DFT results

At the r2SCAN level, SnCl2·H2O [Pnma, #62] shows a volume per atom of 18.4 Å3/atom.

At the HSE06 level, Tl3SeI [R-3, #148] shows a calculated band gap of 1.34 eV.

At the r2SCAN+rVV10 level, potassium dichloroargentate(I) [Pmn21, #31] shows a mass per unit volume of 3.60 g/cm3 and an energy of cohesion of 3.13 eV/atom.

According to PET-OMAD-S (machine-learned potential), potassium hydride [Fm-3m, #225] has a compression modulus of 14 GPa. Measurements on it find a bulk modulus of 15.6 GPa (powder, high-pressure X-ray diffraction).